Computed values

r²SCAN run on IrNi2Zn8 (Cmmm) finished: Drude plasma energy ħΩ_p = 5.54 eV, Fermi-surface rms average of v_F = 6.38 ×10⁵ m/s, ρ_0 × λ = 10.7 ×10⁻¹⁶ Ω m², ω_p,min = 5.21 eV, maximum plasma frequency = 6.11 eV, ρ_0λ along the best axis = 9.04 ×10⁻¹⁶ Ω m²
r²SCAN run on Fe3Pt2Rh3 (Pmmm) finished: Drude plasma energy ħΩ_p = 4.10 eV, Fermi-surface rms average of v_F = 3.75 ×10⁵ m/s, ρ_0 × λ = 12.2 ×10⁻¹⁶ Ω m², ω_p,min = 3.86 eV, maximum plasma frequency = 4.26 eV, ρ_0λ along the best axis = 11.9 ×10⁻¹⁶ Ω m²
r²SCAN run on Au4GaIn3 (P2/c) finished: Drude plasma energy ħΩ_p = 6.95 eV, Fermi-surface rms average of v_F = 11.1 ×10⁵ m/s, ρ_0 × λ = 11.8 ×10⁻¹⁶ Ω m², ω_p,min = 6.70 eV, maximum plasma frequency = 7.20 eV, ρ_0λ along the best axis = 10.9 ×10⁻¹⁶ Ω m²
r²SCAN run on Fe2Ir6Zn (P42/mnm) finished: Drude plasma energy ħΩ_p = 3.00 eV, Fermi-surface rms average of v_F = 2.37 ×10⁵ m/s, ρ_0 × λ = 14.3 ×10⁻¹⁶ Ω m², ω_p,min = 2.75 eV, maximum plasma frequency = 3.45 eV, ρ_0λ along the best axis = 10.9 ×10⁻¹⁶ Ω m²
r²SCAN run on La3Rh8Sr (R3m) finished: Drude plasma energy ħΩ_p = 3.62 eV, Fermi-surface rms average of v_F = 4.25 ×10⁵ m/s, ρ_0 × λ = 16.8 ×10⁻¹⁶ Ω m², ω_p,min = 3.27 eV, maximum plasma frequency = 3.79 eV, ρ_0λ along the best axis = 15.6 ×10⁻¹⁶ Ω m²
r²SCAN run on BaIn2Sr4 (R-3m) finished: Drude plasma energy ħΩ_p = 0.77 eV, Fermi-surface rms average of v_F = 3.04 ×10⁵ m/s, ρ_0 × λ = 301 ×10⁻¹⁶ Ω m², ω_p,min = 0.40 eV, maximum plasma frequency = 0.90 eV, ρ_0λ along the best axis = 237 ×10⁻¹⁶ Ω m²
r²SCAN run on Mg4IrPd2 (R-3m) finished: Drude plasma energy ħΩ_p = 4.80 eV, Fermi-surface rms average of v_F = 6.99 ×10⁵ m/s, ρ_0 × λ = 16.3 ×10⁻¹⁶ Ω m², ω_p,min = 4.65 eV, maximum plasma frequency = 5.07 eV, ρ_0λ along the best axis = 14.7 ×10⁻¹⁶ Ω m²
r²SCAN run on η-carbide-type OTi3Zn3 finished: Drude plasma energy ħΩ_p = 2.05 eV, Fermi-surface rms average of v_F = 1.78 ×10⁵ m/s, ρ_0 × λ = 22.7 ×10⁻¹⁶ Ω m²
r²SCAN run on BCNb2 (Cmcm) finished: Drude plasma energy ħΩ_p = 4.77 eV, Fermi-surface rms average of v_F = 5.51 ×10⁵ m/s, ρ_0 × λ = 13.0 ×10⁻¹⁶ Ω m², ω_p,min = 4.50 eV, maximum plasma frequency = 4.98 eV, ρ_0λ along the best axis = 12.6 ×10⁻¹⁶ Ω m²
r²SCAN run on HfInZn2 (P4/mmm) finished: Drude plasma energy ħΩ_p = 5.17 eV, Fermi-surface rms average of v_F = 7.73 ×10⁵ m/s, ρ_0 × λ = 15.5 ×10⁻¹⁶ Ω m², ω_p,min = 5.01 eV, maximum plasma frequency = 5.47 eV, ρ_0λ along the best axis = 13.2 ×10⁻¹⁶ Ω m²
r²SCAN run on Ba2Sr6Ag (Fm-3m) finished: Drude plasma energy ħΩ_p = 1.67 eV, Fermi-surface rms average of v_F = 2.26 ×10⁵ m/s, ρ_0 × λ = 44.6 ×10⁻¹⁶ Ω m², current spin polarisation P = 36 %
r²SCAN run on Ba2IrRhSn4 (Amm2) finished: Drude plasma energy ħΩ_p = 3.83 eV, Fermi-surface rms average of v_F = 5.92 ×10⁵ m/s, ρ_0 × λ = 20.8 ×10⁻¹⁶ Ω m², ω_p,min = 2.82 eV, maximum plasma frequency = 4.68 eV, ρ_0λ along the best axis = 14.5 ×10⁻¹⁶ Ω m²
r²SCAN run on hafnium mononitride (P63/mmc) finished: Drude plasma energy ħΩ_p = 2.55 eV, Fermi-surface rms average of v_F = 5.38 ×10⁵ m/s, ρ_0 × λ = 43.6 ×10⁻¹⁶ Ω m², ω_p,min = 2.09 eV, maximum plasma frequency = 3.28 eV, ρ_0λ along the best axis = 29.8 ×10⁻¹⁶ Ω m² [observed: HfN (Fm-3m): plasma energy = 7.3 eV (film, 295 K, Drude-Lorentz fit to published optical spectra)]
r2SCAN+rVV10 run on La8GeTe4S3 (R-3m) finished: Drude plasma energy ħΩ_p = 2.61 eV, Fermi-surface rms average of v_F = 4.06 ×10⁵ m/s, ρ_0 × λ = 31.8 ×10⁻¹⁶ Ω m², ω_p,min = 1.91 eV, maximum plasma frequency = 2.90 eV, ρ_0λ along the best axis = 26.3 ×10⁻¹⁶ Ω m²
r²SCAN run on NbNi4Zn5 (P4/mmm) finished: Drude plasma energy ħΩ_p = 4.35 eV, Fermi-surface rms average of v_F = 4.11 ×10⁵ m/s, ρ_0 × λ = 12.5 ×10⁻¹⁶ Ω m², ω_p,min = 3.64 eV, maximum plasma frequency = 4.67 eV, ρ_0λ along the best axis = 10.5 ×10⁻¹⁶ Ω m²
r²SCAN run on Y7Ni2Zn (P4/mbm) finished: Drude plasma energy ħΩ_p = 2.07 eV, Fermi-surface rms average of v_F = 1.94 ×10⁵ m/s, ρ_0 × λ = 25.4 ×10⁻¹⁶ Ω m², ω_p,min = 1.77 eV, maximum plasma frequency = 2.56 eV, ρ_0λ along the best axis = 17.8 ×10⁻¹⁶ Ω m²
r²SCAN run on Mn8TaTi3 (P3m1) finished: Drude plasma energy ħΩ_p = 1.73 eV, Fermi-surface rms average of v_F = 1.95 ×10⁵ m/s, ρ_0 × λ = 33.8 ×10⁻¹⁶ Ω m², ω_p,min = 1.20 eV, maximum plasma frequency = 2.47 eV, ρ_0λ along the best axis = 17.3 ×10⁻¹⁶ Ω m²
r²SCAN run on Pt3Zr (P63/mmc) finished: Drude plasma energy ħΩ_p = 2.10 eV, Fermi-surface rms average of v_F = 3.83 ×10⁵ m/s, ρ_0 × λ = 52.5 ×10⁻¹⁶ Ω m², ω_p,min = 2.04 eV, maximum plasma frequency = 2.21 eV, ρ_0λ along the best axis = 38.4 ×10⁻¹⁶ Ω m²
r²SCAN run on NSc2Y (R-3m) finished: Drude plasma energy ħΩ_p = 2.20 eV, Fermi-surface rms average of v_F = 2.13 ×10⁵ m/s, ρ_0 × λ = 23.4 ×10⁻¹⁶ Ω m², ω_p,min = 1.37 eV, maximum plasma frequency = 2.52 eV, ρ_0λ along the best axis = 18.7 ×10⁻¹⁶ Ω m²
r²SCAN run on rock-salt holmium monophosphide finished: Drude plasma energy ħΩ_p = 2.05 eV, Fermi-surface rms average of v_F = 6.69 ×10⁵ m/s, ρ_0 × λ = 80.4 ×10⁻¹⁶ Ω m²
r2SCAN+rVV10 run on La5ZnSe4 (I4/m) finished: Drude plasma energy ħΩ_p = 2.20 eV, Fermi-surface rms average of v_F = 3.29 ×10⁵ m/s, ρ_0 × λ = 37.1 ×10⁻¹⁶ Ω m², ω_p,min = 2.10 eV, maximum plasma frequency = 2.25 eV, ρ_0λ along the best axis = 34.4 ×10⁻¹⁶ Ω m²
r²SCAN run on CoMnPt6 (C2/m) finished: Drude plasma energy ħΩ_p = 4.35 eV, Fermi-surface rms average of v_F = 3.47 ×10⁵ m/s, ρ_0 × λ = 10.8 ×10⁻¹⁶ Ω m², ω_p,min = 4.18 eV, maximum plasma frequency = 4.51 eV, ρ_0λ along the best axis = 10.3 ×10⁻¹⁶ Ω m²
r²SCAN run on Mo4NbTa5 (P4/mmm) finished: Drude plasma energy ħΩ_p = 6.69 eV, Fermi-surface rms average of v_F = 5.82 ×10⁵ m/s, ρ_0 × λ = 7.18 ×10⁻¹⁶ Ω m², ω_p,min = 5.30 eV, maximum plasma frequency = 7.29 eV, ρ_0λ along the best axis = 6.01 ×10⁻¹⁶ Ω m²
r²SCAN run on Al3Cr (Pm-3m) finished: Drude plasma energy ħΩ_p = 5.50 eV, Fermi-surface rms average of v_F = 7.37 ×10⁵ m/s, ρ_0 × λ = 12.9 ×10⁻¹⁶ Ω m², current spin polarisation P = -15 %
r2SCAN+rVV10 run on InSn3Te4 (P4/mmm) finished: Drude plasma energy ħΩ_p = 2.58 eV, Fermi-surface rms average of v_F = 6.39 ×10⁵ m/s, ρ_0 × λ = 50.1 ×10⁻¹⁶ Ω m², ω_p,min = 1.93 eV, maximum plasma frequency = 2.85 eV, ρ_0λ along the best axis = 40.5 ×10⁻¹⁶ Ω m²
r²SCAN run on Hf2MgSc4 (R-3m) finished: Drude plasma energy ħΩ_p = 2.17 eV, Fermi-surface rms average of v_F = 2.42 ×10⁵ m/s, ρ_0 × λ = 27.0 ×10⁻¹⁶ Ω m², ω_p,min = 0.46 eV, maximum plasma frequency = 2.63 eV, ρ_0λ along the best axis = 18.3 ×10⁻¹⁶ Ω m²
r²SCAN run on IrLa8Pt2Ru (P2/m) finished: Drude plasma energy ħΩ_p = 2.50 eV, Fermi-surface rms average of v_F = 3.19 ×10⁵ m/s, ρ_0 × λ = 26.7 ×10⁻¹⁶ Ω m², ω_p,min = 2.09 eV, maximum plasma frequency = 3.08 eV, ρ_0λ along the best axis = 17.8 ×10⁻¹⁶ Ω m²
r²SCAN run on Mg7Y (P-6m2) finished: Drude plasma energy ħΩ_p = 4.51 eV, Fermi-surface rms average of v_F = 5.94 ×10⁵ m/s, ρ_0 × λ = 15.0 ×10⁻¹⁶ Ω m², ω_p,min = 4.26 eV, maximum plasma frequency = 4.63 eV, ρ_0λ along the best axis = 14.4 ×10⁻¹⁶ Ω m²
r²SCAN run on Al5Ir2Sr (Immm) finished: Drude plasma energy ħΩ_p = 4.66 eV, Fermi-surface rms average of v_F = 6.20 ×10⁵ m/s, ρ_0 × λ = 14.4 ×10⁻¹⁶ Ω m², ω_p,min = 4.05 eV, maximum plasma frequency = 5.61 eV, ρ_0λ along the best axis = 10.2 ×10⁻¹⁶ Ω m²
r2SCAN+rVV10 run on GeIn2Te4 (I-42m) finished: Drude plasma energy ħΩ_p = 0.27 eV, Fermi-surface rms average of v_F = 2.33 ×10⁵ m/s, ω_p,min = 0.24 eV, maximum plasma frequency = 0.29 eV
r²SCAN run on La2PtGa7 (P-4m2) finished: Drude plasma energy ħΩ_p = 3.47 eV, Fermi-surface rms average of v_F = 4.89 ×10⁵ m/s, ρ_0 × λ = 21.9 ×10⁻¹⁶ Ω m², ω_p,min = 2.57 eV, maximum plasma frequency = 3.84 eV, ρ_0λ along the best axis = 18.0 ×10⁻¹⁶ Ω m²
r2SCAN+U+rVV10 run on CrF2I2 (Cmmm) finished: Drude plasma energy ħΩ_p = 4.24 eV, Fermi-surface rms average of v_F = 8.90 ×10⁵ m/s, ρ_0 × λ = 30.8 ×10⁻¹⁶ Ω m², ω_p,min = 0.12 eV, maximum plasma frequency = 7.08 eV, ρ_0λ along the best axis = 13.1 ×10⁻¹⁶ Ω m²